Pd2Bi3 (R-3c); r²SCAN+rVV10; volume: 25.1 Å³/atom
rubidium hexafluorotantalate(V) (R-3, #148); r2SCAN meta-GGA; volume: 16.2 Å³/atom
ordered Mg1.5Zn4.5Cu (Immm, #71); r2SCAN meta-GGA; volume: 15.3 Å³/atom
InTaO3 (C2/m, #12); r2SCAN meta-GGA; volume: 17.0 Å³/atom
C3H18N3Na3O9S3 (R-3, #148); r²SCAN+rVV10; volume: 10.6 Å³/atom
YZrB4 (Immm, #71); DFT (PBEsol); volume: 10.9 Å³/atom
Ag4CaP2 (R-3m, #166); r²SCAN+D3(BJ); volume: 18.3 Å³/atom
C4Cl3CoO4Si (R3, #146); rVV10; volume: 18.7 Å³/atom
K3TaTe4 (Pmn21, #31); r²SCAN+rVV10; volume: 40.2 Å³/atom
TiPt12In3 (P4/mmm); r2SCAN meta-GGA; volume: 15.9 Å³/atom
LiAuO2 (C2/m, #12); DFT (PBEsol); volume: 11.2 Å³/atom
MgIn2VO6 (P1); r²SCAN+U; volume: 11.2 Å³/atom
C6H4N4O3Zn (P21/c); r²SCAN+rVV10; volume: 10.3 Å³/atom; vs experimental value: volume = 10.70 Å³/atom (293 K, diffraction)
LaMnZr2N4 (Cmcm, #63); r2SCAN meta-GGA; volume: 13.1 Å³/atom
tricalcium dinitride (Pn-3m, #224); r²SCANh; volume: 18.6 Å³/atom
EuLiP (P63/mmc); SCAN+rVV10; volume: 19.9 Å³/atom